Computed values

X1-LSO by r²SCAN => a 9.048 Å, b-axis lattice constant 6.632 Å, unit-cell edge length c 6.613 Å, β angle of the conventional unit cell 101.4 degrees; vs experiment: a = 8.987, b = 6.706, c = 6.595 Å (X-ray diffraction, on the paper's own axes)
NaTl3Br4 [Cmmm], Te substituting for Br (next to 2 Na and 4 Tl), 6.25% Te by r²SCAN => a 9.360 Å, b-axis lattice constant 12.90 Å, unit-cell edge length c 4.563 Å, average nearest-neighbor distance at the 6-coordinate dopant site 3.249 Å, relative change in volume per atom -0.960 %
Nb3Ir [Pm-3n] by r²SCAN => a 5.147 Å, ρ_calc 11.47 g cm⁻³, mean nearest-neighbour distance 2.649 Å, minimum first-shell distance around Nb 2.573 Å, longest Nb–X distance (X = first-shell neighbor) 3.152 Å; vs experiment: a = 5.136 Å (Cr3Si type (A15)), density = 11.52 g/cm³
TaPtSi [Pnma, #62] by r²SCAN => a 6.442 Å, b-axis lattice constant 3.804 Å, unit-cell edge length c 7.399 Å, ρ_calc 14.80 g cm⁻³, mean nearest-neighbour distance 2.472 Å, shortest interatomic distance involving Pt 2.382 Å; vs experiment: a = 6.399, b = 3.815, c = 7.367 Å (powder XRD, on the paper's own axes)